Calculated properties

HSE06 run on B2 CoAl (Pm-3m) finished: theoretical Eg = 0.00 eV; vs lab value: band gap = 0 eV (metallic, no gap)
HSE06 run on Rb2MnMoN4 (C2) finished: theoretical Eg = 0.20 eV
TASK run on MgLu2GeO6 (R3), on the lattice of MgIn2GeO6 finished: theoretical Eg = 6.15 eV
MGGAC run on Hf2Zr2NbS10 (P3m1), +1% biaxial strain in the (0001) plane finished: theoretical Eg = 0.00 eV
HSE06 run on PbZn4S4Te (Imm2) finished: theoretical Eg = 1.25 eV
HSE06 run on HfRhNiCu (Pmmm), +1.6% biaxial strain in the (001) plane finished: theoretical Eg = 0.00 eV
r²SCAN run on BaFePtO6 (P-31c), spins alternating (0001) planes finished: theoretical Eg = 0.00 eV
r2SCAN+U run on Co3Sb(PO4)4 (Pm) finished: theoretical Eg = 0.96 eV
HSE06 run on Cs2SrCdBi2 (P-4m2) finished: theoretical Eg = 0.66 eV
BLYP run on Y2PdGe2 (P4/mbm), (100) slab, 13.5 Å film finished: theoretical Eg = 0.00 eV
HSE06 run on MgHfPd2Bi2 (I-42d) finished: theoretical Eg = 0.00 eV
HSE06 run on Ga2BN2P (Imm2) finished: theoretical Eg = 2.20 eV
TM run on Mn3Pt (Pm-3m), spins up-up-down finished: theoretical Eg = 0.00 eV; vs lab value: Mn3Pt (cubic L1_2, Pm-3m): band gap = 0 eV (metallic, no gap)
r²SCAN run on Li3Al3(PO4)3(OH)2F (P1) finished: theoretical Eg = 6.82 eV
GW (G₀W₀@r2SCAN) run on HfO2 (Pbca) finished: theoretical Eg = 6.15 eV; vs lab value: HfO2 (phase not stated): band gap = 5.6 eV (approximate, gate dielectric)
HISS run on BaCuBi (P-6m2) (remark: doubtful) finished: theoretical Eg = 0.37 eV
HSE06 run on SrCdF4 (I4_1/a) finished: theoretical Eg = 6.57 eV
LDA+U run on TlCoCl3 (P6_3/mmc) finished: theoretical Eg = 0.69 eV
HSE06 run on Cs2CrBr6 (Fm-3m), +2% uniaxial strain along [110] finished: theoretical Eg = 0.00 eV
PBE0 run on antifluorite Li2Se finished: theoretical Eg = 4.48 eV
HSE06 run on C5H22B11NSn (P-1) finished: theoretical Eg = 4.52 eV
r²SCAN run on Lu3Ge4 (Cmcm) finished: theoretical Eg = 0.00 eV
HSE06 run on Hf8Ir4As3P (Cm) finished: theoretical Eg = 0.00 eV
SG4 run on Cs2SiS3 (C2/m) finished: theoretical Eg = 2.97 eV